MgZnO2 in P4/mmm, No. 123, uniaxially strained by +1% along [110] / evGW0@r2SCAN / computed smallest direct gap 5.260 eV; vs experiment: MgZnO2 (alloy, P63mc): band gap 4.5 eV (film)
Ba3SrC8 in C2, No. 5, [100]–[010] shear strain: +3.6% / HSE / computed smallest direct gap 3.575 eV / energy relative to the unstrained cell 2.507 meV/atom / shear stress 0.983 GPa
Ga7AlS8 in P3m1, No. 156, +2% (0001) biaxial strain, out-of-plane dimension fixed / r2SCAN0 / computed smallest direct gap 3.291 eV
SO2 in P2_1, No. 4, under 1 GPa / r2SCAN+D3(BJ) / computed smallest direct gap 3.108 eV